Compound & Space group & Case & expt. & Theory & Remark & Result \\
\hline
Mg$_{3}$BiSb & P3m1 & H interstitial defect & - & the study of a defect (r²SCAN, against HSE06's band edges) & - & defect's formation energy in mid-gap, under the growth that favours it 1.72 eV \\
Mg$_{2}$Co$_{2}$In & Immm & - & - & r2SCAN & - & shear modulus 21.1 GPa; Young's modulus 58.1 GPa; Poisson ratio 0.37; density 5.52 g/cm³; hydrostatic bulk modulus 73.9 GPa; universal anisotropy index 17 \\
LiSr$_{2}$RuO$_{6}$ & I4/m & - & - & SevenNet-0 (machine-learned potential) & - & bulk modulus 96 GPa \\
Tl3Bi3US8 & R-3m & - & - & r²SCAN+rVV10 & - & electron effective mass 0.24 electron masses \\
ZnIn2Te4 & R3m & - & ZnIn2Te4 (I-4): highest zone-centre phonon = 171 cm⁻¹ (far-infrared reflectivity) & r²SCAN+D3(BJ) & without LO-TO splitting & highest zone-center phonon 195 cm⁻¹ \\
YVO$_{4}$ & Cmcm & O-site Cl, Wyckoff position 8f (0, 0.26, 0.06), at the chemical potential limit most favorable to the defect & - & r²SCAN with HSE06 band edges & further charges may be stable & formation energy with Fermi level at valence band top (charge +1) -2.06 eV; formation energy with Fermi level at valence band top (charge 0) 1.32 eV \\
K2IBr3 & C2/m & - & - & PBEsol & - & static dielectric constant 5.9 \\
C$_{6}$H$_{8}$Ga$_{2}$O$_{4}$ & P$\bar{1}$ & - & - & HSE06+D3(BJ) & doubtful: it includes the strain energy of another functional's geometry & formation energy -0.59 eV per atom \\
AmTiSi$_{3}$O$_{9}$ & P$\bar{6}$c2 & - & - & r²SCAN+U & - & mean Bader charge (Am) 1.84 e; mean Bader charge (Ti) 2.42 e; mean Bader charge (Si) 3.33 e; mean Bader charge (O) -1.58 e \\
NaYS$_{2}$(10$\bar{1}$4) [R$\bar{3}$m]/ZnTe(110) [F$\bar{4}$3m] heterojunction & - & - & - & r²SCAN+rVV10 with HSE06 band edges & - & valence offset (film less substrate) -1.10 eV; conduction offset (film less substrate) 0.0450 eV \\
Li$_{2}$HfF$_{6}$ & P$\bar{3}$1m & Hf-site Sc & - & HSE06 & further charges may be stable & transition level above valence band (0/-1) 1.34 eV; transition level below conduction band (0/-1) 8.56 eV \\
Sr$_{2}$Bi$_{2}$S$_{5}$ & Pnma & - & - & r2SCAN & - & shear modulus 19 GPa; Young's modulus 50 GPa \\
SrCu$_{3}$InS$_{4}$ & Ama2 & - & - & PBEsol & - & hole mass (harmonic mean over directions) 0.743 m_e \\
ZnSeO$_{4}$ & Pmn2$_{1}$ & - & - & HSE06 & - & computed band gap 4.53 eV \\
C$_{12}$N$_{2}$F$_{10}$ & C2/c & - & - & HSE06 & - & computed least direct gap 2.91 eV; computed band gap with spin-orbit coupling 2.83 eV \\
Ag$_{3}$NSeO$_{3}$ & R3c & N-site C & - & r²SCAN with HSE06 band edges & - & emission width at 300 K (hole capture at charge -1) 0.31 eV \\
Sn$_{2}$Ta$_{2}$O$_{7}$ & C2/m & - & - & r2SCAN & - & formation energy -2.37 eV per atom \\
Sr3Ag2Sn7 & P2/m & - & - & r2SCAN & - & nearest neighbours (Ag–Sn) 2.69 Å; nearest neighbours (Sr–Sn) 3.38 Å \\
A15 Nb$_{3}$Rh & - & - & - & r2SCAN & - & superconducting gap 0.082 meV; London penetration depth 61 nm; coherence length 800 nm; Sommerfeld coefficient with phonon enhancement 6.7 mJ/(K² mol of formula units); states of both spins at Fermi level 0.50 per eV per atom; plasma energy 3.9 eV \\
SrPtGa3 & Cmcm & - & - & r2SCAN & metallic, and in good metals electrons carry most of the heat & bulk over shear modulus 1.90; longitudinal sound speed 4.08 km/s; transverse sound speed 2.27 km/s; mean sound speed 2.53 km/s; Debye temperature 277 K; minimum lattice thermal conductivity 0.65 W/(m K) \\
SrGeOsO$_{6}$ & C2 & - & - & HSE06 & - & computed least direct gap 1.85 eV \\
K3Ge(OH)S3·H2O & P-1 & - & - & r²SCAN+rVV10 & - & shear modulus 12 GPa; Young's modulus 30 GPa \\
Fe(C$_{3}$H$_{6}$O)$_{2}$(SCN)$_{2}$ & P$\bar{1}$ & - & - & r²SCAN+rVV10 and HSE06 & - & highest polar longitudinal frequency 3174 cm-1 \\
ScAsTe & Pnma & - & - & r2SCAN & - & mean Bader basin volume (Sc) 11.5 Å³; mean Bader basin volume (As) 23.2 Å³; mean Bader basin volume (Te) 32.8 Å³ \\